DFT results

In experiments on SbO2 (C2/c), the bulk modulus is 105 GPa (powder, 296 K, synchrotron XRD in a diamond anvil cell). β-antimony tetroxide (space group C2/c) was studied in r2SCAN, where its computed direct-gap volume deformation potential aV equals -5.65 eV and its inverse volume compressibility equals 95.4 GPa.
In experiments on BaZrO3 (Pm-3m), the band gap is 5.0 eV (perovskite, powder, optical spectroscopy). Within B3LYP, cubic barium zirconate (based on the r2SCAN crystal structure) is found to have a computed E_gap of 5.08 eV.